{"compound": "ordered Ba0.75Sr0.25Au", "space_group": "#229", "system": "neutral N interstitial, 32-atom cell", "method": "r2SCAN meta-GGA", "density of electronic states g(E) within roughly 0.4 eV on either side of the Fermi level [states/eV per atom]": 0.630}
{"compound": "K4Pm3AcO8", "space_group": "R-3m", "method": "HSE06 hybrid DFT", "remark": "4f levels left out", "theoretical band-gap energy [eV]": 4.92}
{"compound": "In9Mg2Ba3", "space_group": "#71", "method": "r2SCAN meta-GGA", "rigidity modulus [GPa]": 21.1, "Young's modulus E [GPa]": 53.6, "Poisson ratio": 0.27, "density [g/cm3]": 6.06, "incompressibility K [GPa]": 37.7, "elastic anisotropy (universal index)": 0.68}
{"compound": "SnCrSrCdO6", "space_group": "#216", "method": "MACE-MPA-0 (machine-learned potential)", "remark": "without LO-TO splitting", "highest optical phonon frequency at Γ [cm⁻¹]": 743}
{"compound": "Y3CS2", "space_group": "#12", "method": "r2SCAN meta-GGA", "elastic stiffness C44 [GPa]": 82.2, "elastic stiffness C55 [GPa]": 83.7, "elastic stiffness C66 [GPa]": 76.4, "elastic stiffness C15 [GPa]": -18.5, "elastic stiffness C25 [GPa]": 20.0, "elastic stiffness C35 [GPa]": 0.6}
{"compound": "SrCa2YSe4", "space_group": "P2/m", "method": "rev-vdW-DF2", "density of electronic states g(E) within roughly 0.4 eV on either side of the Fermi level [states/eV per atom]": 0.270}
{"compound": "CaBi6O20As4", "space_group": "#2", "method": "r2SCAN meta-GGA", "Ca-site V_zz [×10²¹ V/m²]": 3.66, "EFG asymmetry (Ca)": 0.60, "modulus of the calcium nuclear quadrupole coupling e²Qq/h [MHz]": 3.61, "highest nuclear quadrupole resonance frequency of calcium [MHz]": 0.745}
{"compound": "CaScSn", "space_group": "P4/nmm", "method": "r2SCAN meta-GGA", "minimum scandium–tin bond distance d_min [Å]": 3.01, "minimum calcium–tin bond distance d_min [Å]": 3.29}
{"compound": "C9H9NO2", "space_group": "#2", "method": "r2SCAN+rVV10", "convex hull distance ΔE_hull [meV atom⁻¹]": 154, "atomisation energy per atom [eV per atom]": 5.06, "density [g/cm3]": 1.48}
{"compound": "CaFe2Sb2P6O24", "space_group": "#148", "method": "r2SCAN+U", "ΔH_f [eV per atom]": -2.32}
{"compound": "Ga3Ni2Ru", "space_group": "#123", "method": "DFT (PBEsol)", "volume [Å³ per atom]": 12.4}
{"compound": "ordered Rb1.5Li0.5NpS3", "space_group": "#12", "method": "r2SCAN+rVV10", "convex hull distance ΔE_hull [meV atom⁻¹]": 12, "atomisation energy per atom [eV per atom]": 4.43, "density [g/cm3]": 4.77, "formation energy per atom including spin-orbit coupling [eV per atom]": -1.725}
{"compound": "AmRb3O4", "space_group": "#13", "method": "r2SCAN meta-GGA", "m(Am) [μB]": 3.97}
{"compound": "Al4NP2As", "space_group": "#25", "method": "DFT-LDA", "volume [Å³ per atom]": 17.4}
{"compound": "RhZnAgF6", "space_group": "#163", "method": "r2SCAN meta-GGA", "vibrational Helmholtz energy A_vib at 50 K [meV atom⁻¹]": 48, "vibrational Helmholtz energy A_vib at 100 K [meV atom⁻¹]": 45, "vibrational Helmholtz energy A_vib at 200 K [meV atom⁻¹]": 30, "vibrational Helmholtz energy A_vib at 298 K [meV atom⁻¹]": 7, "vibrational Helmholtz energy A_vib at 600 K [meV atom⁻¹]": -105, "vibrational Helmholtz energy A_vib at 1000 K [meV atom⁻¹]": -311}
{"compound": "spinel Cr2MgO4", "method": "r2SCAN+D4", "μ_spin(Cr) [μB]": 2.44, "observed": "ordered moment = 2.2 μB (spinel, for Cr)"}
{"compound": "Zn3Pt", "space_group": "#139", "method": "r2SCAN meta-GGA", "density of states at the Fermi energy including spin-orbit interaction [per eV per atom]": 0.21, "E_coh with spin-orbit coupling [eV per atom]": 2.82}
{"compound": "Al5Ni2", "space_group": "#15", "method": "r2SCAN meta-GGA", "elastic stiffness C11 [GPa]": 178, "elastic stiffness C12 [GPa]": 74.0, "elastic stiffness C13 [GPa]": 87.2, "elastic stiffness C22 [GPa]": 178, "elastic stiffness C23 [GPa]": 99.7, "elastic stiffness C33 [GPa]": 214}
{"compound": "ordered ZrTiGe0.5Si0.5", "space_group": "#99", "system": "-1% biaxial strain in the (001) plane", "method": "PBEsol+DMFT", "largest paramagnetic-state d-shell local moment at long times [μB]": 0.297, "max. instantaneous d moment [μB]": 1.656, "quasiparticle mass enhancement factor m*/m_b": 1.243}
{"compound": "AlLi3Cs2O4", "space_group": "#72", "method": "r2SCAN meta-GGA", "electron effective mass along [010] [m_0]": 0.61, "electron effective mass along a [m_0]": 0.64, "electron effective mass along c [m_0]": 1.1}
{"compound": "MoW2Se6", "space_group": "#187", "method": "r2SCAN+rVV10", "electron effective mass for density of states calculations [m_0]": 2.5, "effective density of states in the conduction band at 300 K [cm^-3]": 9.8e+19, "energy separation to the next conduction band [eV]": 0.22, "hole effective mass m_p* [m_0]": 0.98, "density-of-states mass m_d* for holes [m_0]": 0.94, "effective density of states at the valence band edge at 300 K [cm^-3]": 2.3e+19}
{"compound": "Ni2YSrP2", "space_group": "#194", "method": "r2SCAN meta-GGA", "minimum nickel–phosphorus bond distance d_min [Å]": 2.25, "minimum yttrium–nickel bond distance d_min [Å]": 2.96, "minimum strontium–phosphorus bond distance d_min [Å]": 3.18}
{"compound": "CeIn3", "space_group": "Pm-3m", "method": "DFT (PBEsol)", "remark": "in its own antiferromagnetic order", "total magnetic moment per atom [μB per atom]": 0.00}
{"compound": "Y3Ni4Ge2Si2", "space_group": "Immm", "method": "r2SCAN meta-GGA", "Ge 4p PDOS per atom integrated over occupied states": 3.1, "germanium 4p band centre (filled states only, Fermi level at zero) [eV]": -2.53, "Si 3p PDOS per atom integrated over occupied states": 3.1, "silicon 3p band centre (filled states only, Fermi level at zero) [eV]": -3.38}